Computed values

Q: What does HSE06 hybrid DFT give for a substitutionally disordered alloy of Zr0.1Hf0.9O2 [Pbca]?
A: The theoretical SOC-corrected band gap is 5.84 eV, the theoretical minimum vertical gap between the valence and conduction bands is 6.10 eV and the theoretical Eg bowing factor is 0.63 eV.

Q: What does r2SCAN meta-GGA give for LiAg3F4 (lithium silver fluoride) [Pmn21]?
A: The hole effective mass along the a axis is 10 m0, the hole effective mass along [010] is 11 m0 and the effective mass of holes in the c direction is 36 m0.

Q: What does r2SCAN+rVV10 with HSE06 band edges give for R-3 In6WO12(0001) on P-3m1 Mg3Sb2(0001)?
A: The valence-band edge of In6WO12 above that of Mg3Sb2 is -3.72 eV and the conduction-band edge of In6WO12 above that of Mg3Sb2 is -0.515 eV.

Task: estimate the r2SCAN meta-GGA result for ScAgGe (scandium silver germanide) [Pnma].
Answer: electronic density of states at the Fermi level N(EF) 0.11 per eV per atom

Q: What does r2SCAN with HSE06 band edges give for an O vacancy in K3Nd(PO4)2 [P21/m] (site 2e at 0.94 0.25 0.9) (remark: further charges may be stable; The perfect crystal gains by a distortion that a defect or a carrier set off in another calculation, so it is probably unstable at 0 K, and these numbers are for the undistorted form)?
A: The number of unpaired electrons in the +2 charge state is 0.00, the number of unpaired electrons in the +1 charge state is 1 and the number of unpaired electrons in the 0 charge state is 0.00.

Q: What does r2SCAN+rVV10 give for the (010) surface of (ClF2)(AsF6) [C2/c]?
A: The surface energy per unit area is 0.20 J m⁻².

Task: estimate the r2SCAN with HSE06 band edges result for Tm on AlN(000-1) (remark: this method failed its lab check; 4f levels left out).
Answer: Ec − EF at the interface 1.89 eV and EF − Ev at the interface 3.72 eV

Q: What does r2SCAN+rVV10 give for C18H14I2N2O2 [P-1]?
A: The E_hull is 285 meV/atom, the cohesive energy is 5.05 eV per atom, the D_calc is 2.12 g/cc and the formation energy per atom including spin-orbit coupling is -0.057 eV per atom.

Task: estimate the r2SCAN meta-GGA result for ordered Mg0.75Cd0.125Zn0.125O [P4/mmm].
Answer: lattice vibrational free energy at 50 K 64 meV/atom, lattice vibrational free energy at 100 K 63 meV/atom, lattice vibrational free energy at 200 K 57 meV/atom, lattice vibrational free energy at 298 K 42 meV/atom, lattice vibrational free energy at 600 K -38 meV/atom and lattice vibrational free energy at 1000 K -201 meV/atom

Task: estimate the r2SCAN meta-GGA result for NiInS2 [Cc].
Answer: magnetization M 0.25 μB/atom

Q: What does HSE06 hybrid DFT give for TeO3 (tellurium trioxide) [P321]?
A: The theoretical minimum vertical gap between the valence and conduction bands is 2.21 eV and the theoretical SOC-corrected band gap is 2.19 eV.
In the lab, TeO3 (VF3-type rhombohedral (phase I, beta-TeO3), R-3c) shows a band gap of 3.25 eV (powder).

Task: estimate the MEAM (force field) result for intermetallic TiNi5 [Cmmm] (-1% uniaxial strain along [001]).
Answer: lowest zone-centre optic mode frequency (negative when imaginary) 142.3 cm⁻¹

Task: estimate the PET-OMat-S (machine-learned potential) result for CaAuPdGe2 (calcium gold palladium germanide) [I-4m2] (remark: without LO-TO splitting).
Answer: maximum zone-center phonon frequency (no LO-TO splitting) 231 cm⁻¹

Task: estimate the r2SCAN meta-GGA result for intermetallic ZrNb6Sn6 [P6/mmm].
Answer: V/N 21.0 Å³ per atom

Q: What does DFT (PBEsol) give for Sr3Ca3CoCu2Al3 [Cm] (at 1 GPa)?
A: The density of states within about 0.4 eV of the Fermi energy is 0.870 states/eV per atom.

Task: estimate the HSE06 hybrid DFT result for MgMoO4 (magnesium molybdate) [P2/c].
Answer: theoretical electronic band gap 3.72 eV
Experiment gives MgMoO4 (C2/m) an optical gap of 4.97 eV (the energy at which the edge's Urbach tails converge, from 100 to 500 K, by optical absorption, on a single crystal).

Q: What does r2SCAN meta-GGA give for W3Ni [Pbcm]?
A: The ΔHf is 0.01 eV per atom.

Q: What does r2SCAN+rVV10 give for SiSe2 (silicon diselenide) [Cmc21]?
A: The conduction-band mass along the layers is 0.24 m0, the electron effective mass mn* (density of states) is 0.59 m0, the NC (300 K) is 1.1e+19 per cm³, the energy separation to the next conduction band is 0.00 eV, the effective mass of holes is 0.75 m0 and the in-plane hole effective mass is 0.50 m0.

Q: What does r2SCAN meta-GGA give for ScB4Sb5 [I-4]?
A: The directionally averaged hole effective mass (harmonic mean) is 0.423 m0.

Q: What does HSE06 hybrid DFT give for La2NiTiO6 [R-3]?
A: The theoretical electronic band gap is 4.55 eV.

Q: What does r2SCAN+rVV10 give for I4/mcm Ta2Si(101) on Cmcm AgCuS(010)?
A: The minimum distance across the interface d_min is 2.34 Å and the interface dipole Δ is -1.37 eV.

Task: estimate the r2SCAN+rVV10 result for C10H10Br2Cl4N2O2U [C2/m].
Answer: per-atom electron population of the occupied N(2p) states 3.5, centroid of the occupied N 2p PDOS (E_VBM = 0) -6.62 eV, per-atom electron population of the occupied H(1s) states 0.6, centroid of the occupied H 1s PDOS (E_VBM = 0) -6.00 eV, per-atom electron population of the occupied U(6d) states 1.8 and centroid of the occupied U 6d PDOS (E_VBM = 0) -2.44 eV

Task: estimate the HSE06 hybrid DFT result for CsAg2P6O18 [C2/m].
Answer: maximum magnitude of the atomic-sphere moment μ(Ag) 0.33 μB

Q: What does r2SCAN meta-GGA give for intermetallic Rh2AgSn [Fm-3m]?
A: The V/N is 15.9 Å³ per atom.